HSE06 hybrid DFT predicts that BiGeTe<sub>3</sub> in R-3 has a theoretical least direct gap of 0.83 eV. r2SCAN meta-GGA predicts that barium rhodium cobalt phosphide (BaRhCoP<sub>2</sub>) in I-4m2 has a density of 6.393 g/cm³, a mean distance to the nearest neighbour of 2.493 Å, a lattice constant a of 3.832 Å, a lattice constant c of 12.77 Å and a mean distance from the P site to its 4 nearest neighbours of 2.281 Å. HSE06 hybrid DFT gives NbTeSeI2 in C2/m a theoretical band gap of 1.24 eV. r²SCAN+rVV10 predicts that a marcasite-type NiSb<sub>2</sub>(110)/tetragonal ZnGeAs<sub>2</sub>(110) junction (remark: this method failed a lab check: work of separation) has a work of separation of 1.16 J/m². r²SCAN+U gives FeBrO2 in P2/c an energy above hull of 258 meV/atom and a density of 5.25 g/cm³. r2SCAN meta-GGA predicts that MgZr<sub>2</sub>Zn<sub>2</sub> intermetallic in P4/mbm has an interband ε2 (3 eV) of 9.9 and an interband ε2 (5 eV) of 6.6. r2SCAN meta-GGA gives GeNa<sub>2</sub>O<sub>3</sub> in Cmc2<sub>1</sub> a rms displacement at 298 K (O, a) of 0.104 Å, a rms displacement at 298 K (O, b) of 0.103 Å and a rms displacement at 298 K (O, c) of 0.101 Å. r²SCAN+rVV10 gives rhodium bismuth antimonide (Rh<sub>2</sub>BiSb) in Amm2 a magnetic moment of 0.00 μB per atom. r²SCAN+U gives CoNiO<sub>6</sub>Te in P4<sub>2</sub>nm an electrons per atom (filled shells, Ni 3d) of 8.1, a band centre from the valence band top (filled shells, Ni 3d) of -2.79 eV, an electrons per atom (filled shells, Co 3d) of 6.9, a band centre from the valence band top (filled shells, Co 3d) of -3.91 eV, an electrons per atom (filled shells, Te 5s) of 0.7 and a band centre from the valence band top (filled shells, Te 5s) of -10.38 eV. r2SCAN meta-GGA predicts that YMg<sub>3</sub>Cu intermetallic in Cmmm has a width of hyperbolic range of 0.00 eV and a mean interband ε2 from 800 to 2500 nm of 47. DFT (PBEsol) predicts that HfZr6N7 in I4/mmm has a formation energy of -1.93 eV per atom. r²SCAN+rVV10 gives S<sub>2</sub>Te in P-3m1 a density of 4.32 g/cm³, an energy above competing phases of 85 meV/atom and a cohesive energy of 2.80 eV/atom. DFT (PBEsol) predicts that pyrite-type PdSe<sub>2</sub> has a shear modulus (Hill average) of 24.07 GPa, a Young's modulus (Hill average) of 66.70 GPa, an elastic constant C11 of 123.2 GPa, an elastic constant C12 of 83.84 GPa, an elastic constant C44 of 27.52 GPa and a Poisson's ratio (Hill average) of 0.385. r²SCAN+rVV10 gives Fm-3m BaF2(110) on R3c Ag3AsS3(11-20) a work of separation of 0.39 J/m², a shortest distance across of 2.33 Å and an interface dipole of -1.36 eV. r2SCAN meta-GGA predicts that SrPt2 in Fd-3m has a rms displacement along one axis at 298 K (Sr) of 0.092 Å and a rms displacement along one axis at 298 K (Pt) of 0.081 Å. r²SCAN+U predicts that AgCoTeO6 in Cc has an elastic constant (C46) of 2.9 GPa. r²SCAN+rVV10 predicts that F-43m InP(100) on F-43m GaAs(100), fit 2 has a shortest distance across of 2.37 Å. r²SCAN+U+rVV10 gives rubidium cobalt rhodium chloride (RbCoRhCl<sub>6</sub>) in C2 a volume of 27.0 Å³ per atom. r²SCAN+rVV10 gives MoTe2 in P21/m an elastic constant (C46) of -1.5 GPa. HSE03 predicts that monoclinic O<sub>2</sub>Zr in P2<sub>1</sub>/c has a theoretical band gap of 4.93 eV. Experimentally, O2Zr (P21/c) has a band gap of 5.5 eV. r²SCAN+rVV10 predicts that SbTe<sub>2</sub>Tl in R-3m has a field gradient Vzz (Te) of -1.40 ×10²¹ V/m² and a field gradient's asymmetry (Te) of 0.00. r2SCAN meta-GGA predicts that Cu<sub>2</sub>HgS<sub>2</sub>Se<sub>2</sub>Sn in C2 has an elastic constant (C46) of -1.3 GPa. r2SCAN meta-GGA gives Mg<sub>2</sub>Ru<sub>2</sub>Ga intermetallic in P4/mbm a magnetic moment of 0.30 μB per atom. DFT (PBEsol) predicts that PS<sub>2</sub>Y<sub>3</sub> in C2/m (C2/m ordered phase) has a formation energy of -2.04 eV per atom. HSE06+BSE gives AsB<sub>2</sub>KO<sub>6</sub> in R-3 a binding energy of the lowest direct exciton of 1.575 eV, an energy of the lowest bright exciton of 4.644 eV and a refractive index at 589 nm with excitons of 1.757. r2SCAN meta-GGA gives calcium zirconium selenide (Ca<sub>6</sub>ZrSe<sub>8</sub>) in Fm-3m (under biaxial strain of +1.2% in the (111) plane) a static dielectric constant of 12.7. r2SCAN meta-GGA predicts that ScWN3 in R-3 has a volume of 11.7 Å³ per atom. DFT-LDA gives lithium tin oxide (Li<sub>2</sub>SnO<sub>3</sub>) in Cmc2<sub>1</sub> (remark: doubtful: it includes the strain energy of another functional's geometry) a formation energy of -2.02 eV per atom. DFT (PBEsol) gives tin arsenide (Sn<sub>3</sub>As<sub>4</sub>) in I-43d a lowest optical phonon at the zone centre (negative if imaginary) of 22.29 cm⁻¹. r²SCAN shifted to the HSE06 gap gives Ba2HoO3Cl in P4/nmm a refractive index at long wavelengths of 1.87, an electronic permittivity of 3.51, a refractive index at 589 nm of 1.90, a birefringence at long wavelengths of 0.033, a birefringence at 589 nm of 0.035 and a Abbe number of 42. r2SCAN meta-GGA predicts that scandium copper tin silicide (Sc<sub>3</sub>Cu<sub>4</sub>Sn<sub>2</sub>Si<sub>2</sub>) in Immm has a field gradient Vzz (Cu) of -1.09 ×10²¹ V/m², a field gradient's asymmetry (Cu) of 0.09, a quadrupole coupling size (Cu) of 5.79 MHz, a highest NQR line (Cu) of 2.90 MHz, a field gradient Vzz (Sn) of 10.2 ×10²¹ V/m² and a field gradient's asymmetry (Sn) of 0.56. r²SCAN with spin–orbit coupling gives sodium lanthanum technetium nitride (Na<sub>2</sub>LaTcN<sub>4</sub>) in Pmn2<sub>1</sub> a valence spin splitting of 2 meV and a conduction spin splitting of 24 meV.